Within r²SCAN, a self-trapped electron in Cd3SiO5 [P4/nmm] (remark: no self-trapped carrier was found) is found to have a polaron binding energy of 0.00 eV.

K2ReH9 (potassium enneahydridorhenate) [P-62m, hexagonal] was studied in r²SCAN, where its calculated band-gap energy equals 5.66 eV.

AlFeRuSi [F-43m, cubic] was studied in r²SCAN, where its mean combined spin moment of each Fe atom and the polarization it induces equals 0.48 μB.

In on Zn's site in ZnRh2O4 [Fd-3m] was studied in r2SCAN with HSE06 band edges (remark: further charges may be stable), where its number of unpaired electrons (q = +1) equals 0.00 and its number of unpaired electrons (q = 0) equals 1.

beta-manganese monoboride was studied in optB86b-vdW, where its ΔHf equals -0.51 eV per atom. When it is measured, the formation enthalpy is -75.3 kJ/mol (298 K).

Within r2SCANh, HgIn2Se4 [Fd-3m] is found to have a calculated Eg^dir of 0.71 eV, a ρ of 6.64 g/cm³ and a ΔE vs. competing phases of 24 meV atom⁻¹. Measurements on HgIn2Se4 (defect chalcopyrite, I-4) find a density of 6.3 g/cm³. Measurements on HgIn2Se4 (I-4) find a band gap of 1.58 eV (experimental column of Table 2).

Within r²SCAN, Ga2IrTi5 [I4/mmm, tetragonal] is found to have an electron occupation of the 3d subshell per titanium atom of 3.0, a centroid of the occupied Ti 3d PDOS (EF = 0) of -1.66 eV, an electron occupation of the 5d subshell per iridium atom of 7.8, a centroid of the occupied Ir 5d PDOS (EF = 0) of -3.81 eV, an electron occupation of the 4s subshell per gallium atom of 1.2 and a centroid of the occupied Ga 4s PDOS (EF = 0) of -7.09 eV.

Within r²SCAN, IrMg4Zn2 [R-3m, rhombohedral] (remark: metallic, and in good metals electrons carry most of the heat) is found to have a bulk modulus divided by modulus of rigidity of 1.61, a longitudinal acoustic velocity of 4.70 km s⁻¹, a shear sound velocity of 2.74 km s⁻¹, an average sound speed v_avg of 3.04 km s⁻¹, a θD of 346 K and a κph,min of 0.83 W/m-K.

Within GGA-PBEsol, Ba2IrO4 [I4/mmm, tetragonal] is found to have a density of states within about 0.2 eV of the Fermi energy of 0.523 states/eV per atom.

CaMgP2O7 (calcium magnesium diphosphate) [P-1, triclinic] was studied in r²SCAN, where its average QTAIM atomic volume of Ca equals 12.3 Å3, its average QTAIM atomic volume of Mg equals 4.9 Å3, its average QTAIM atomic volume of P equals 2.7 Å3 and its average QTAIM atomic volume of O equals 14.8 Å3.

Within r2SCAN+rVV10, the 2D heterostructure WTeSe/MoSe2 is found to have a binding energy per unit area of 17.43 meV/Å^2, a d_interlayer of 3.526 Å and an interfacial dipole shift of -0.021 eV.

Within r2SCAN+SOC, holes in P2Sr4Te [Fd-3m, cubic] is found to have a (PF/τ)_max (300 K) of 11 ×10¹⁰ W/(m K² s), a (PF/τ)_max (600 K) of 12 ×10¹⁰ W/(m K² s) and a (PF/τ)_max (900 K) of 14 ×10¹⁰ W/(m K² s).